DFT results

| formula | space group | case | theory | remark | result | experiment |
|---|---|---|---|---|---|---|
| Ag6AsPSe8 | Pm | - | PET-MAD-S 1.6 (machine-learned potential) | - | bulk modulus 40 GPa | - |
| Zr3TcZn2 | P4/mmm | - | DFT (r2SCAN) | - | field gradient Vzz (Tc) 3.30 ×10²¹ V/m²; field gradient's asymmetry (Tc) 0.00; quadrupole coupling size (Tc) 10.3 MHz; highest NQR line (Tc) 1.72 MHz; field gradient Vzz (Zn) 0.62 ×10²¹ V/m²; field gradient's asymmetry (Zn) 0.00 | - |
| Ir$_{3}$BSb | #2 | - | PET-MAD, harmonic, on a structure that the potential relaxed and DFT didn't | - | lowest optical phonon at Γ (negative if imaginary) by a learned potential 25 cm⁻¹; highest phonon at Γ without the LO shift by a learned potential 715 cm⁻¹; lowest phonon among the waves that double the cell (negative if imaginary) by a learned potential 10 cm⁻¹; most imaginary phonon (negative, or 0 if there is none) by a learned potential 0 cm⁻¹; top of the phonon spectrum by a learned potential 715 cm⁻¹; mean phonon frequency by a learned potential 224 cm⁻¹ | - |
| α-FeC$_{2}$O$_{4}$·2H$_{2}$O | - | - | r2SCAN+U+rVV10 | - | bulk modulus 34 GPa | - |
| In$_{3}$HgBa | #107 | - | DFT (r2SCAN) | - | field gradient Vzz (Ba) 4.01 ×10²¹ V/m²; field gradient's asymmetry (Ba) 0.00; quadrupole coupling size (Ba) 22.9 MHz; highest NQR line (Ba) 11.4 MHz | - |
| GaNi$_{2}$GeO$_{6}$ | #146 | - | r2SCAN+U | - | density 6.23 g/cm³ | - |
| Ta$_{2}$Co/c-BN(001) Schottky junction | - | - | r2SCAN with HSE06 band edges | this method failed its lab check | electron barrier 3.06 eV; hole barrier 2.72 eV | - |
| NaCuTe | P4/nmm | - | HSE06 with spin–orbit coupling | - | undoped conductivity over relaxation time (a, 900 K) 0.00042 ×10¹⁸ per Ω m s; undoped conductivity over relaxation time (c, 900 K) 0.00034 ×10¹⁸ per Ω m s | - |
| MgLa2Rh3Ge4 | P-4m2 | - | r2SCAN+SOC | - | density of states within about 0.4 eV of the Fermi level 0.584 states/eV per atom | - |
| NiLi$_{4}$SeO$_{6}$ | #5 | - | r2SCAN+U | - | hole mass (along b) 3.0 m_e; hole mass (at 9° from [101]) 3.2 m_e; hole mass (at 9° from [10−1]) 13 m_e | - |
| Al$_{2}$MnMo | #99 | - | DFT (r2SCAN) | - | quadrupole coupling size (Mn) 20.7 MHz; highest NQR line (Mn) 6.22 MHz | - |
| AcC2 | I4/mmm | - | DFT (r2SCAN) | - | states at the Fermi level per eV per atom of its element (Ac 6d) 0.51; states at the Fermi level per eV per atom of its element (Ac 5f) 0.11; states at the Fermi level per eV per atom of its element (C 2p) 0.16 | - |
| HfSe$_{2}$ monolayer on a Pt$_{3}$Sn(111) electrode | - | - | r2SCAN+rVV10 with HSE06 band edges | this method failed a lab check: a barrier's change between two contacts, against spectra | electron barrier 0.307 eV; hole barrier 0.829 eV | - |
| Sn$_{4}$PdIr$_{3}$Ba$_{2}$ | #115 | - | DFT (r2SCAN) | - | plasma frequency 3.39 eV; rms Fermi velocity 3.92 ×10⁵ m/s; resistivity times mean free path 18.2 ×10⁻¹⁶ Ω m²; lowest plasma frequency 1.69 eV; highest plasma frequency 3.98 eV; resistivity times mean free path along best axis 13.4 ×10⁻¹⁶ Ω m² | - |
| La3RhC4 | C2/m | - | DFT (r2SCAN) | - | reflectance (450 nm) 35 %; reflectance (550 nm) 40 %; reflectance (633 nm) 50 %; reflectance (650 nm) 51 % | - |
| Cu$_{2}$BaF$_{8}$ | #5 | - | r2SCAN with spin–orbit coupling | The undoped crystal's own electrons and holes change the coefficient by 10 μV/K or more up to 10¹⁹ per cm³ at 900 K, and the second set's often at heavier doping and lower temperature too. Those values hang on the gap, and on giving electrons and holes the same relaxation time. r2SCAN usually makes a gap too narrow. HSE06 gives these bands a gap of 3.42 eV; The holes are so heavy that they may hop rather than move in bands, which the calculation assumes | undoped Seebeck coefficient with scattering by density of states (600 K) 565 μV/K; undoped Seebeck coefficient with scattering by density of states (900 K) 464 μV/K | - |
| CoTa$_{2}$ | #140 | (310) slab, no spin | DFT (r2SCAN) | - | surface energy 3.0 J/m2 | - |
| Al$_{5}$Pd$_{13}$ | #12 | - | DFT (r2SCAN) | - | resistivity times mean free path along worst axis 25.3 ×10⁻¹⁶ Ω m² | - |
| YMn9Si2 | I41/amd | - | DFT (r2SCAN) | - | plasma frequency 1.59 eV; rms Fermi velocity 1.52 ×10⁵ m/s; resistivity times mean free path 32.6 ×10⁻¹⁶ Ω m²; lowest plasma frequency 1.57 eV; highest plasma frequency 1.62 eV; resistivity times mean free path along best axis 30.8 ×10⁻¹⁶ Ω m² | - |
| scheelite calcium wolframate | - | - | BLYP | - | volume 14 Å³/atom | volume 13.02 Å³/atom (298 K, diffraction) |
| NdHg(110) deposited on Cr(110) | - | - | r2SCAN+rVV10 | - | work of separation 2.92 J/m²; shortest distance across 2.78 Å; contact potential -1.54 eV | - |
| Sn$_{4}$In$_{7}$Cd$_{4}$CrAs$_{16}$ | #82 | (105) slab | r2SCAN+rVV10 | - | surface energy 0.8 J/m2 | - |
| 2H-NbLiS$_{2}$ | #194 | - | SOGGA | - | theoretical band gap 0.7 eV | - |
| PbMn3(CO3)4 | R32 | - | r2SCAN+U | - | hole mass (in the ab plane) 5.9 m_e; hole mass (along c) 3.7 m_e | - |